DFT results

Q: What does DFT (r2SCAN) give for TaNi$_6$In intermetallic in No. 123 (remark: metallic, and in good metals electrons carry most of the heat)?
A: The electronic heat conductivity λ$_e$ at 300 K by the Wiedemann–Franz–Lorenz law is 54 W/(m K), the Pugh's ductility index (B/G) is 2.04, the longitudinal sound velocity is 5.54 km s⁻¹, the transverse sound velocity is 3.02 km s⁻¹, the average sound velocity is 3.37 km s⁻¹, the θ$_D$ is 435 K and the κ$_{min}$ is 1.2 W/(m K).

Q: What does DFT (r2SCAN) give for Zr$_2$MoAu intermetallic in No. 123 (remark: metallic, and in good metals electrons carry most of the heat)?
A: The electronic heat conductivity λ$_e$ at 300 K by the Wiedemann–Franz–Lorenz law is 26 W/(m K), the Pugh's ductility index (B/G) is 3.63, the longitudinal sound velocity is 4.44 km s⁻¹, the transverse sound velocity is 1.99 km s⁻¹, the average sound velocity is 2.25 km s⁻¹, the θ$_D$ is 250 K and the κ$_{min}$ is 0.65 W/(m K).

Q: What does DFT (r2SCAN) give for Sr2PdAgP2 in P-6m2 (remark: metallic, and in good metals electrons carry most of the heat)?
A: The electronic contribution to the thermal conductivity (WF law, PBEsol, 300 K) is 43 W/(m K), the Pugh's ductility index (B/G) is 1.90, the longitudinal sound velocity is 4.66 km s⁻¹, the transverse sound velocity is 2.59 km s⁻¹, the average sound velocity is 2.89 km s⁻¹, the θ$_D$ is 304 K and the κ$_{min}$ is 0.68 W/(m K).

Q: What does DFT (r2SCAN) give for Sc4RuZnGa2 in R-3m (remark: metallic, and in good metals electrons carry most of the heat)?
A: The electronic heat conductivity λ$_e$ at 300 K by the Wiedemann–Franz–Lorenz law is 19 W/(m K), the Pugh's ductility index (B/G) is 2.03, the longitudinal sound velocity is 5.46 km s⁻¹, the transverse sound velocity is 2.98 km s⁻¹, the average sound velocity is 3.32 km s⁻¹, the θ$_D$ is 378 K and the κ$_{min}$ is 0.93 W/(m K).

Q: What does DFT (r2SCAN) give for Nb$_8$In intermetallic in No. 139 (remark: metallic, and in good metals electrons carry most of the heat)?
A: The electronic heat conductivity λ$_e$ at 300 K by the Wiedemann–Franz–Lorenz law is 14 W/(m K), the Pugh's ductility index (B/G) is 4.54, the longitudinal sound velocity is 4.98 km s⁻¹, the transverse sound velocity is 2.05 km s⁻¹, the average sound velocity is 2.32 km s⁻¹, the θ$_D$ is 262 K and the κ$_{min}$ is 0.72 W/(m K).

Task: estimate the DFT (r2SCAN) result for SrPtCu4 in P-6m2 (remark: metallic, and in good metals electrons carry most of the heat).
Answer: electronic heat conductivity λ$_e$ at 300 K by the Wiedemann–Franz–Lorenz law 74 W/(m K), Pugh's ductility index (B/G) 2.55, longitudinal sound velocity 4.27 km s⁻¹, transverse sound velocity 2.17 km s⁻¹, average sound velocity 2.43 km s⁻¹, θ$_D$ 286 K and κ$_{min}$ 0.75 W/(m K)

Task: estimate the DFT (r2SCAN) result for La4RuRh2 in C2/m (remark: metallic, and in good metals electrons carry most of the heat).
Answer: electronic heat conductivity λ$_e$ at 300 K by the Wiedemann–Franz–Lorenz law 10 W/(m K), Pugh's ductility index (B/G) 3.58, longitudinal sound velocity 3.24 km s⁻¹, transverse sound velocity 1.46 km s⁻¹, average sound velocity 1.65 km s⁻¹, θ$_D$ 166 K and κ$_{min}$ 0.39 W/(m K)

Q: What does DFT (r2SCAN) give for ScPt$_6$In intermetallic in No. 123 (remark: metallic, and in good metals electrons carry most of the heat)?
A: The electronic heat conductivity λ$_e$ at 300 K by the Wiedemann–Franz–Lorenz law is 41 W/(m K), the Pugh's ductility index (B/G) is 2.68, the longitudinal sound velocity is 4.35 km s⁻¹, the transverse sound velocity is 2.17 km s⁻¹, the average sound velocity is 2.44 km s⁻¹, the θ$_D$ is 288 K and the κ$_{min}$ is 0.76 W/(m K).

Q: What does DFT (r2SCAN) give for MnP-type NiSi in Pnma (remark: metallic, and in good metals electrons carry most of the heat)?
A: The electronic heat conductivity λ$_e$ at 300 K by the Wiedemann–Franz–Lorenz law is 79 W/(m K), the Pugh's ductility index (B/G) is 1.97, the longitudinal sound velocity is 7.08 km s⁻¹, the transverse sound velocity is 3.90 km s⁻¹, the average sound velocity is 4.34 km s⁻¹, the θ$_D$ is 566 K and the κ$_{min}$ is 1.6 W/(m K).
In experiments on it, the Debye temperature is 497 K (single crystal, calorimetric, T^3 term of the low-temperature specific heat).

Task: estimate the DFT (r2SCAN) result for Nb$_2$InC MAX phase in No. 194 (remark: metallic, and in good metals electrons carry most of the heat).
Answer: electronic heat conductivity λ$_e$ at 300 K by the Wiedemann–Franz–Lorenz law 31 W/(m K), Pugh's ductility index (B/G) 1.63, longitudinal sound velocity 6.13 km s⁻¹, transverse sound velocity 3.56 km s⁻¹, average sound velocity 3.95 km s⁻¹, θ$_D$ 469 K and κ$_{min}$ 1.2 W/(m K)

Task: estimate the DFT (r2SCAN) result for Ti2CAs in R3m (remark: metallic, and in good metals electrons carry most of the heat).
Answer: electronic heat conductivity λ$_e$ at 300 K by the Wiedemann–Franz–Lorenz law 21 W/(m K), Pugh's ductility index (B/G) 2.65, longitudinal sound velocity 6.77 km s⁻¹, transverse sound velocity 3.39 km s⁻¹, average sound velocity 3.80 km s⁻¹, θ$_D$ 478 K and κ$_{min}$ 1.3 W/(m K)

Task: estimate the DFT (r2SCAN) result for the calcium rhodium palladium phosphide CaRhPdP$_2$ in No. 119 (remark: metallic, and in good metals electrons carry most of the heat).
Answer: electronic heat conductivity λ$_e$ at 300 K by the Wiedemann–Franz–Lorenz law 25 W/(m K), Pugh's ductility index (B/G) 2.90, longitudinal sound velocity 5.54 km s⁻¹, transverse sound velocity 2.69 km s⁻¹, average sound velocity 3.03 km s⁻¹, θ$_D$ 357 K and κ$_{min}$ 0.96 W/(m K)

Q: What does DFT (r2SCAN) give for Pd$_2$AgSn$_2$ intermetallic in No. 164 (remark: metallic, and in good metals electrons carry most of the heat)?
A: The electronic heat conductivity λ$_e$ at 300 K by the Wiedemann–Franz–Lorenz law is 70 W/(m K), the Pugh's ductility index (B/G) is 3.37, the longitudinal sound velocity is 3.97 km s⁻¹, the transverse sound velocity is 1.83 km s⁻¹, the average sound velocity is 2.06 km s⁻¹, the θ$_D$ is 227 K and the κ$_{min}$ is 0.58 W/(m K).

Q: What does DFT (r2SCAN) give for Pd$_2$AuZn$_6$ intermetallic in No. 189 (remark: metallic, and in good metals electrons carry most of the heat)?
A: The electronic heat conductivity λ$_e$ at 300 K by the Wiedemann–Franz–Lorenz law is 66 W/(m K), the Pugh's ductility index (B/G) is 4.62, the longitudinal sound velocity is 3.99 km s⁻¹, the transverse sound velocity is 1.64 km s⁻¹, the average sound velocity is 1.85 km s⁻¹, the θ$_D$ is 225 K and the κ$_{min}$ is 0.67 W/(m K).

Q: What does DFT (r2SCAN) give for Pd$_4$Au$_3$Al intermetallic in No. 139 (remark: metallic, and in good metals electrons carry most of the heat)?
A: The electronic heat conductivity λ$_e$ at 300 K by the Wiedemann–Franz–Lorenz law is 110 W/(m K), the Pugh's ductility index (B/G) is 3.90, the longitudinal sound velocity is 4.06 km s⁻¹, the transverse sound velocity is 1.78 km s⁻¹, the average sound velocity is 2.01 km s⁻¹, the θ$_D$ is 239 K and the κ$_{min}$ is 0.68 W/(m K).